Simulation summary

AcTaO4 (Cmc21) by r2SCAN => aa component of the lattice thermal conductivity tensor at 600 K (BTE with r2SCAN force constants) 3.00 W/(m·K), κ_L along b at 600 K (r2SCAN, phonon BTE) 1.12 W/(m·K), lattice thermal conductivity along the c axis at 600 K (BTE, r2SCAN) 1.55 W/(m·K), Λ at κ_cum/κ_L = 0.5 (r2SCAN phonon BTE, 600 K) 2.5 nm, mean κ_lat at 600 K with no phonon–isotope scattering (r2SCAN phonon BTE) 1.89 W/(m·K), 4-phonon to total scattering rate ratio for heat-carrying modes (phonon BTE, r2SCAN, 600 K) 17.0 %
monoclinic V2Te2O9 (P21/c) by r2SCAN => hull distance 0.0 meV atom⁻¹, crystal binding energy relative to isolated atoms 4.86 eV/atom, mass per unit volume 4.76 g/cm^3, formation energy with SOC -1.816 eV/atom
cubic Ti2TaSn (Fm-3m), double counting: fixed, bands: r2scan, kelvin: 600 by r²SCAN+DMFT at 600 K with a fixed double counting => magnetic-ion contribution to the states at the poorer edge of the DMFT gap (0 if there is no gap or a wide band sets it) 0.00 %
trigonal CaTmInCl6 (P-31c) by r²SCAN+rVV10 => electron mass m* in the basal (ab) plane 1.8 m₀, m_e*[001] 0.99 m₀
Hg2CdS3 (Cmc21) by r²SCAN with spin–orbit coupling (remark: The undoped crystal's own electrons and holes change the coefficient by 10 μV/K or more up to 10¹⁸ per cm³ at 600 K and up to 10¹⁹ at 900 K, and the second set's often at heavier doping and lower temperature too. Those values, of which some even have their sign reversed, hang on the gap, and on giving electrons and holes the same relaxation time. r2SCAN usually makes a gap too narrow. HSE06 gives these bands a gap of 1.02 eV) => thermopower S (undoped, a direction, 300 K) -605 μV K⁻¹, thermopower S (undoped, a direction, 600 K) -292 μV K⁻¹, thermopower S (undoped, a direction, 900 K) -191 μV K⁻¹, thermopower S (undoped, b direction, 300 K) -604 μV K⁻¹, thermopower S (undoped, b direction, 600 K) -291 μV K⁻¹, thermopower S (undoped, b direction, 900 K) -190 μV K⁻¹
NaIrCl4 (C2/m), 193Ir Mössbauer spectrum by r²SCAN+rVV10 => Ir Mössbauer isomer shift with respect to iridium metal -1.82 mm/s
Na4Al3Ge3O12Cl sodalite by r2SCAN => maximum e_33 over all directions 0.24 C/m2, maximum longitudinal piezoelectric strain coefficient 3.9 pC/N, max. shear d coefficient 6.7 pC/N, hydrostatic d coefficient magnitude 0.0 pC/N, maximum longitudinal piezoelectric voltage coefficient g_33* 84.6 mV m/N, highest thickness coupling coefficient k_t² 1.3 %
4H-zinc(II) sulfide (P63mc), under uniaxial strain of +2% in the [0001] direction by PBEsol (remark: without LO-TO splitting) => highest phonon wavenumber at q = 0 (without LO–TO splitting) 331 cm-1 [lab value: unstrained ZnS (F-43m): highest zone-centre phonon 276.9 cm⁻¹ (inelastic neutron scattering at room temperature)]
CrMnCo2 (P4/mmm) by r2SCAN => maximum ρλ over the transport axes 11.8 ×10⁻¹⁶ Ω m², current spin polarisation P 72 %
monoclinic Li2UGeTe4 (P2/m) by r²SCAN+rVV10 => effective mass of electrons in the [10−1] direction 2.5 m₀, conduction-band effective mass along b 3.6 m₀, effective mass of electrons in the [101] direction 30 m₀
tetragonal Au5Ga3 (P4/mmm) by MACE-MPA-0 (machine-learned potential) => atomic volume 18.0 Å^3/atom
perite PbBiO2Cl by r2SCAN => Bader partial charge averaged over Pb sites 1.38 e, Bader partial charge averaged over Bi sites 1.88 e, Bader partial charge averaged over O sites -1.24 e, Bader partial charge averaged over Cl sites -0.78 e
Ca2PdZn2 (Immm) by r2SCAN => λ 0.42, proportion of the total e-ph coupling strength λ carried by the three lowest-lying branches 44 %, T_c 0.29 K, superconducting Tc from anisotropic theory 0.44 K, Tc (McMillan) 0.36 K, T_c^AD 0.37 K
CaZn2Al2Se6 (P1) by PET-OMAD-S (machine-learned potential) => E_f -0.90 eV/atom
OsCl4 (Cmmm) by r²SCAN+rVV10 => effective hole mass along the crystallographic c axis 0.66 m₀, m_h* (∥ a) 6.8 m₀
tetragonal NbRuPd2 (P4/mmm) by r2SCAN => mean atoms-in-molecules (AIM) basin volume for Nb 12.6 Å^3, mean atoms-in-molecules (AIM) basin volume for Ru 16.0 Å^3, mean atoms-in-molecules (AIM) basin volume for Pd 15.6 Å^3
orthorhombic K6FeCl8 (Immm) by HSE06 => calculated lowest direct bandgap 3.92 eV
monoclinic La3Pt4Cu2 (C2/m) by r2SCAN => C46 9.2 GPa
langasite-type strontium niobium gallium silicate, at a temperature of 300 K by r2SCAN => κ_L 1.8 W/(m·K), κ_lat without phonon-isotope scattering 1.8 W/(m·K), lattice thermal conductivity at a grain size of 100 nm 1.6 W/(m·K), thermal diffusivity of the lattice 0.80 mm²/s, constant-volume heat capacity 2.29 MJ/(m³ K), heat-capacity-weighted mean anharmonic linewidth relative to frequency (%) 3.0
monoclinic ZnMoF5 (C2/c) by r²SCAN+U => calculated E_gap 3.83 eV
monoclinic C2H6KNO4S2 (P21/c) by r²SCAN+rVV10 shifted to the HSE06 gap => long-wavelength limit of the optical refractive index n_∞ 1.60, ion-clamped dielectric constant 2.55, 589 nm refractive index 1.61, birefringence in the long-wavelength limit 0.016, birefringence (λ = 589 nm) 0.017, V-number 68
rhombohedral Co3Cu3S8 (R-3m), neutral Co monovacancy (V_Co), 28-atom supercell, referenced to the pure elements by LDA (remark: doubtful: it includes the strain energy of another functional's geometry) => formation enthalpy 3.09 eV
triclinic AuIn3O6 (P-1) by r²SCAN shifted to the HSE06 gap => direct absorption onset at α = 1 μm⁻¹ 3.24 eV, calculated energy difference ΔE (absorption onset minus band gap) 0.66 eV, direct absorption onset at α = 10 μm⁻¹ 3.67 eV, α at 589 nm (direct transitions only) 0.00 per μm, ideal solar cell efficiency for a 0.5 μm thick absorber with direct absorption only 2.1 %
LaScTa2O8 (C2), on the lattice of LaLuTa2O8 by r2SCAN (remark: without LO-TO splitting) => highest phonon wavenumber at q = 0 (without LO–TO splitting) 785 cm-1
rhombohedral La2Ir3Ga (R-3m) by r2SCAN (remark: metallic, and in good metals electrons carry most of the heat) => carrier thermal conductivity at 300 K according to the Wiedemann–Franz law 22 W/(m·K), B/G ratio 3.22, longitudinal sound velocity v_L 4.01 km/s, S-wave velocity V_S 1.88 km/s, mean sound velocity v_m 2.12 km/s, characteristic Debye temperature Θ 236 K, minimum phonon thermal conductivity 0.60 W/(m·K)
Pb2Al2O5 (Pbcn), start: r²SCAN, carriers: holes by G0W0@r²SCAN => m_h* (G0W0, lightest direction) 1.95 m₀, maximum directional hole effective mass (G₀W₀) 7.49 m₀, assured hole density-of-states effective mass (G0W0) 3.82 m₀, p-type Fermi surface complexity factor N_v*K* from G0W0 1.6, assured hole Fermi-surface complexity factor N_v*K* at the G₀W₀ level 1.6
Pt3Sn(111) on top of LiF(001) by r²SCAN+rVV10 with HSE06 band edges => electron Schottky barrier 6.73 eV
Hf4AlSi4 (C2/m) by r2SCAN => maximum ρλ over the transport axes 23.9 ×10⁻¹⁶ Ω m²
monoclinic gadolinium digermanate (C2/m), (1 1 0) surface, top layer 2 O, then Gd by r2SCAN => site-projected magnetic moment of the outermost Gd atoms 6.82 μB
4H-carborundum (P63mc), 2.5 GPa by r2SCAN => calculated E_gap 2.62 eV [lab value: SiC (4H, P63mc) at ambient pressure: band gap 3.26 eV (below 5 K)]
monoclinic ZrTi2VC4 (C2/m), -3.6% (001) biaxial strain by r2SCAN => atomic volume 10.1 Å^3/atom
triclinic C12H8Cl5NO (P-1) by r²SCAN+rVV10 => minimum hydrogen–oxygen bond distance d_min 1.06 Å, minimum carbon–hydrogen bond distance d_min 1.08 Å, minimum carbon–oxygen bond distance d_min 1.32 Å, minimum carbon–nitrogen bond distance d_min 1.34 Å, C–C nearest-neighbor distance 1.38 Å, minimum carbon–chlorine bond distance d_min 1.71 Å